With r²SCAN, we obtain for LaAgSbO (P4/nmm) a magnitude of the O quadrupole coupling constant of 0.172 MHz and a highest NQR transition frequency for O of 0.052 MHz.

Calculations on Sr3IrGa (Pmmn) with r²SCAN yield a ρλ along the worst axis of 71.7 ×10⁻¹⁶ Ω m².

With r²SCAN, we obtain for Ba2In3Ga4Ge (P-4m2) a number of electrons in occupied 4p states per Ge atom of 2.7 and an occupied Ge 4p band centre relative to EF of -2.97 eV.

With r²SCAN, we obtain for IrSr2KH8 (P-3m1, #164) an electron density-of-states effective mass of 4.1 m0, an effective density of states at the conduction band edge at 300 K of 2.1e+20 cm⁻³, a spacing of the two lowest CBs of 1.18 eV, a mh of 0.61 m0, a hole DOS effective mass of 0.62 m0 and a VB effective density of states at 300 K of 1.2e+19 cm⁻³.

Calculations on AlGa6La (P4/mmm, #123) with GGA-PBEsol yield a density of electronic states g(E) within roughly 0.4 eV on either side of the Fermi level of 0.350 states/eV per atom.

With r²SCAN, we obtain for Cu2SrBaO4 (Amm2, #38) an elastic stiffness C44 of 15.4 GPa, an elastic stiffness C55 of 63.1 GPa and an elastic stiffness C66 of 35.3 GPa.

Calculations on Au3AsS3 (R3c) with HSE yield a calculated minimum vertical gap between the valence and conduction bands of 2.52 eV.

With HSE, we obtain for Ni3Na4Sb2O10 (C2/m, #12) a max abs(m) in Ni atomic spheres of 1.70 μ_B.

Calculations on V2MnFr2O6Br2 (Cmm2, #35) with r2SCAN+U yield an EFG Vzz (V) of 3.72 ×10²¹ V/m², an EFG asymmetry parameter η at the V site of 0.93, a magnitude of the V quadrupole coupling constant of 4.68 MHz and a highest NQR transition frequency for V of 0.909 MHz.

With SG4, we obtain for Mg2SrSe3 (Immm, #71) a formation energy from the elements of -1.41 eV/atom.

Calculations on Bi3La3O11 (Pn-3, #201) with HSE yield a calculated electronic band gap of 0.00 eV.

With r²SCAN, we obtain for MnMo2B2(310) surface (P4/mbm, #127) a WF of 4.29 eV.

With rev-vdW-DF2, we obtain for Fe2Se3O9 (P63/m, #176) a cell parameter a of 7.872 Å and a cell length c of 7.383 Å. Experiment gives it a = 7.872, c = 7.326 Å (single crystal, single-crystal X-ray diffraction).

Calculations on CsCl-type TlBr (Pm-3m) with r2SCAN, corrected for spin-orbit coupling yield a formation energy from the elements of -0.88 eV/atom. As measured, it has a formation enthalpy of -41.2 kcal/mol (298 K).

With r2SCAN shifted to the HSE06 gap with spin–orbit coupling, we obtain for Cd2PbBr6 (C2/m, #12) a long-wavelength index of refraction of 2.09, a high-frequency dielectric constant of 4.37, a real part of the complex refractive index at 589 nm of 2.18, an optical anisotropy Δn in the long-wavelength limit of 0.083, a birefringence (λ = 589 nm) of 0.097 and an Abbe value of 16.

With r²SCAN, we obtain for PdBiBa2O6 (C2/m, #12) a Curie-Weiss temperature θCW of -62 K.

With HSE06 with spin–orbit coupling, we obtain for Zn0.25Cd0.75Se/Cd0.625Mg0.375S0.6875Se0.3125, (001) orientation, at the in-plane lattice constant of InP a conduction band lineup (Cd0.625Mg0.375S0.6875Se0.3125 measured from Zn0.25Cd0.75Se) of 0.318 eV, a valence band lineup (Zn0.25Cd0.75Se measured from Cd0.625Mg0.375S0.6875Se0.3125) of 0.672 eV, a calculated energy gap of Zn0.25Cd0.75Se of 1.51 eV and a calculated energy gap of Cd0.625Mg0.375S0.6875Se0.3125 of 2.50 eV.

Calculations on ordered Ga0.8In0.2N (Immm, #71) with r²SCAN yield an atomic volume of 10.1 A^3/atom.

Calculations on ZnAgPO4 (I-4, #82) (biaxially strained by +0.8% in the (001) plane) with r²SCAN yield an atomic volume of 14.2 A^3/atom. In the lab, unstrained ZnAgPO4 (P21/c) shows a volume of 14.08 Å³/atom (296 K, diffraction).

Calculations on SrZn2O3 (Immm) with r²SCAN yield a magnitude of the Zn quadrupole coupling constant of 8.20 MHz and a highest NQR transition frequency for Zn of 2.30 MHz.

With r²SCAN, we obtain for Zn10Cu2Sr (Fmmm, #69) a hyperbolic bandwidth of 0.00 eV and an average interband dielectric loss factor ε″ over the 800–2500 nm band of 55.

With r²SCAN, we obtain for NiZr3C (Cmcm, #63) a calculated electronic band gap of 0.00 eV.

With HSE, we obtain for SnIn4Te5 (I4/mmm, #139) a calculated electronic band gap of 0.00 eV.

Calculations on Fm-3m Co2MnSi(110) on Pm-3m MgAg(110) with r2SCAN+rVV10 yield a work of separation per unit area of 2.62 J/m², a minimum atom–atom distance between film and substrate of 2.65 Å and a contact potential difference Φ(Co2MnSi) − Φ(MgAg) of 0.576 eV.